Crystal  Symmetry  System  Theory  Remark  Result  observed
Ba(OH)Br  Pnma  hydrogen self-interstitial (H_i)  r²SCAN with HSE06 band edges  -  charge-state transition level (+1/-1) referenced to the VBM 4.16 eV; charge-state transition level (+1/-1) under the CBM 1.59 eV  -
1T-TaSe2  -  -  r²SCAN+D3(BJ)  -  C33 47.86 GPa; C44 14.91 GPa; Poisson's ratio (Voigt–Reuss–Hill average) 0.215  -
PrBr3(10-10)/RbYS2(10-14) interface  -  -  r²SCAN+rVV10  -  work of separation 0.326 J m-2; shortest film–substrate distance 2.89 Å; interface dipole 1.44 eV  -
Sr4Ta2O9  P63/m  Ta on Sr's site, site 2b at 0 0 0, in the growth that favours it most  r²SCAN with HSE06 band edges  From another starting structure this defect rearranged the whole cell, so a lower form exists, its energies are upper limits, and its levels may be wrong  E_form at the VBM (q = -3) 19.91 eV  -
CaScPd  P4/nmm  -  r²SCAN  -  enthalpy of formation -0.6 eV/atom  -
GaTiTaO6  P42nm  -  r²SCAN  -  absolute value of eQV_zz/h at the titanium nucleus 10.7 MHz; position of the highest-frequency peak in the titanium NQR spectrum 2.20 MHz; Ta-site Vzz -13.7 ×10²¹ V/m²; ηQ(Ta) 0.94; absolute value of eQV_zz/h at the tantalum nucleus 1048 MHz; position of the highest-frequency peak in the tantalum NQR spectrum 203 MHz  -
K2LiInAs2  Cmce  -  HSE  -  cell volume per atom 27 Å³ per atom  volume 26.55 Å³/atom (diffraction)
CsRb2BO3  Pmmn  -  r²SCAN  -  mean atoms-in-molecules (AIM) basin volume for Cs 36.6 Å3; mean atoms-in-molecules (AIM) basin volume for Rb 24.5 Å3; mean atoms-in-molecules (AIM) basin volume for B 1.8 Å3; mean atoms-in-molecules (AIM) basin volume for O 18.5 Å3  -
Sn(100)/Cr2AlC(10-10) interface  -  -  r²SCAN+rVV10  -  work of separation 1.56 J m-2; shortest film–substrate distance 2.66 Å; contact potential across the interface -0.364 eV  -
Nb3W4Mo4  C2/m  -  r²SCAN  -  ε2^inter(0.5 eV) 38; ε2^inter(0.75 eV) 31; ε2^inter(1 eV) 39; ε2^inter(1.25 eV) 37; ε2^inter(1.5 eV) 32; ε2^inter(2 eV) 25  -
LaMoN3  R3c  calculated at 600 K  r²SCAN  -  cubic force at classical thermal amplitudes (% of harmonic) 20; four-phonon share of heat-carrying phonon scattering in per cent 11; percentage contribution of tunneling to thermal conductivity 23  -
VRuIrGa  F-43m  -  r²SCAN  -  V 3d projected DOS at the Fermi level (states/eV per V atom) 2.00; Ru 4d projected DOS at the Fermi level (states/eV per Ru atom) 0.29; Ir 5d projected DOS at the Fermi level (states/eV per Ir atom) 0.31; Ga 4s projected DOS at the Fermi level (states/eV per Ga atom) 0.044; Ga 4p projected DOS at the Fermi level (states/eV per Ga atom) 0.028  -
Ba3(AsO4)2  R-3m  calculated at 300 K  r²SCAN  -  ω at 50% κph accumulation 53 cm-1; ω at 90% κph accumulation 205 cm-1  -
Ti3Ru4Al  Pmmm  -  DFT-LDA  -  DOS within ~0.2 eV of EF 0.373 states/eV per atom  -
TiFe  Pm-3m  -  r²SCAN  -  cell volume per atom 13 Å³ per atom  volume 13.18 Å³/atom (diffraction)
RbCr(SO4)2  P-3  -  r²SCAN+U  -  average phonon frequency of the Rb atoms 74 cm-1; average phonon frequency of the Cr atoms 313 cm-1; average phonon frequency of the S atoms 689 cm-1; average phonon frequency of the O atoms 521 cm-1  -
Hf2Fe12P7  P-6  -  r²SCAN  -  calculated Eg 0.0 eV  -
Sc6CrRu5  Cmmm  -  r²SCAN  -  shortest Sc–Ru bond length 2.72 Å; shortest Sc–Cr bond length 2.83 Å  -
BiWO2  R-3m  neutral W vacancy, W-rich  r²SCAN+U  -  energy of formation with atoms fixed at their unrelaxed positions 3.87 eV; total moment difference (final − initial) 2.9 Bohr magnetons  -
ZnFeGaO4  Imma  -  r²SCAN+U  -  energy above the hull (EAH) 7 meV per atom; density 5.73 g cm⁻³  -
ordered Ta1.5Nb1.5W  Imm2  -  GGA-PBEsol  -  cell volume per atom 17 Å³ per atom  -
Sc5Ni  C2/m  -  r²SCAN  -  normalized volume derivative of the magnetic moment, (V/M)(dM/dV) 1.03; bulk modulus 63.1 GPa  -
PrCdGa  P-62m  -  r²SCAN  -  shortest Cd–Ga bond length 2.86 Å; shortest Pr–Ga bond length 3.13 Å  -
SrMgZnSn2  P4/nmm  -  r²SCAN  -  absorption cross section per particle volume (C_abs/V) for a small sphere immersed in water, 400 to 700 nm 11 μm²/μm³; absorption cross section per particle volume (C_abs/V) for a small sphere immersed in water, 700 to 1350 nm 7.2 μm²/μm³  -